crystal	space group	case	lab value	functional	average volume per atom [Å³/atom]
monoclinic CaCuO2	P21/m	-	-	r²SCAN	12.4
monoclinic BiZnF5	C2/c	-	-	r²SCAN	16.3
orthorhombic Ni6SbAs	Cmmm	-	-	r²SCAN	11.9
trigonal PbMg2Cl6	P-31m	-	-	r2SCAN+rVV10	24.8
orthorhombic Pb7Ti3O20	Cmmm	-	-	r²SCAN	12.9
tetragonal FrEuCl3	P4/mbm	-	-	r2SCAN+rVV10	34.7
rhombohedral GaCoF6	R-3	+0.75% uniaxial strain along [0001]	-	CHGNet 0.3.0 (machine-learned potential)	12.4
phi-AgIn2	I4/mcm	-1.5% biaxial strain in the (110) plane	unstrained AgIn2 (I4/mcm): volume = 22.17 Å³/atom (diffraction)	HISS	22.3
orthorhombic MgAg2TeSe4	Imma	-0.5% biaxial strain in the (010) plane	-	SevenNet-0 (machine-learned potential)	23.0
tetragonal Ta5W	P4/mmm	-	-	MACE-MPA-0 (machine-learned potential)	17.9
orthorhombic DyCoSi	Pnma	-	volume = 16.86 Å³/atom (diffraction)	r²SCAN	16.5
monoclinic La2WO6	C2/m	-	La2WO6 (Pmn21): volume = 15.04 Å³/atom (298 K, diffraction)	GGA-PBEsol	14.3
La2SiBr2	P-3m1	-	-	r2SCAN+rVV10	33.2
monoclinic Ca5P2	C2/c	-	-	r2SCAN+rVV10	28.3
cubic BaMg3O4	Pm-3m	-	-	MACE-MPA-0 (machine-learned potential)	14.3
trigonal Mg4HfN4	P-3m1	-	-	r²SCAN	12.5